- IrAsCl2 in P3m1: r2SCAN+rVV10 formation energy -0.67 eV per atom
- Ba3P4Sb2 in C2/c: SevenNet-0 (machine-learned potential) (remark: doubtful: it relaxed to a cell whose proportions differ from the given one's by over 8%) formation energy -0.73 eV per atom
- Ag2O2Pd in Immm: r²SCAN formation energy -0.32 eV per atom
- CePt2 in Fd-3m: vdW-DF3-opt2 formation energy -1.00 eV per atom
- Mn2AlSi3B24 in Pmn21: r²SCAN formation energy -0.02 eV per atom
- C4H6ClNO6S2 in P212121: r2SCAN+rVV10 formation energy -0.57 eV per atom
- monoclinic GaSe2Tl: HSE06+D3 (remark: D3 may have made this false; it relaxed far from the starting structure) formation energy -0.66 eV per atom
- Nb3S2Te4 in C2/m: r2SCAN+rVV10 formation energy -0.76 eV per atom
- VW3 in P4/mmm: PET-OMAD-S (machine-learned potential) formation energy -0.06 eV per atom
- Ir3Sr2Zn9 in C2/c: r²SCAN formation energy -0.31 eV per atom
- BaF8W in Cmcm: r²SCAN formation energy -3.30 eV per atom
- GaO4V in F-43m: GGA-PBEsol formation energy -2.15 eV per atom
- Ni9SnTi2 in P4/mmm: r²SCAN formation energy -0.35 eV per atom
- AgNbO4Zn in C2, chemically ordered, C2: MACE-MPA-0 (machine-learned potential) formation energy -1.75 eV per atom
- Ag2Y in I4/mmm: GGA-PBE formation energy -0.35 eV per atom [observed: formation enthalpy = -79.8 kJ/mol (high-temperature direct synthesis calorimetry)]
- Ba2GeSiZn2 in P-6m2: r²SCAN formation energy -0.53 eV per atom
- LuMoO3 in P6322: r²SCAN formation energy -2.72 eV per atom
- Ag2AlInO4 in P-3m1: HSE formation energy -1.45 eV per atom
- Ca2CdO3 in Immm: DFT-LDA formation energy -2.30 eV per atom
- Ba2MoO8W in I-4, SL with (m, n) = (1, 1): rSCAN (remark: doubtful: it includes the strain energy of another functional's geometry) formation energy -2.84 eV per atom
- Al4BaSr in Imm2: r²SCAN formation energy -0.29 eV per atom
- MnN2Zn in P1: r²SCAN formation energy -0.22 eV per atom
- Ce5Si4 in P41212: r²SCAN formation energy -0.71 eV per atom
- Ta(CN2)N in P42/m: r2SCAN+rVV10 formation energy -0.58 eV per atom
- Tl3VSe4 in I-43m: PET-OMat-S (machine-learned potential) formation energy -0.55 eV per atom
- BaBi3In3 in R-3: r2SCAN+rVV10 formation energy -0.33 eV per atom
- F6FeMn2 in P42/mnm: r2SCAN+U formation energy -2.81 eV per atom
- C5H12CuIN2S in P-1: r2SCAN+rVV10 formation energy -0.15 eV per atom
- cubic perovskite F3FeK: r²SCAN formation energy -2.68 eV per atom
- Cl6Hf2Na in P-31m: SCAN (remark: doubtful: it includes the strain energy of another functional's geometry) formation energy -1.74 eV per atom
- CaCo2P2 in I4/mmm: GGA-PBEsol formation energy -0.95 eV per atom
- Au4LaSn4Sr in P4mm, SL with (m, n) = (1, 1): GGA-PBEsol formation energy -0.64 eV per atom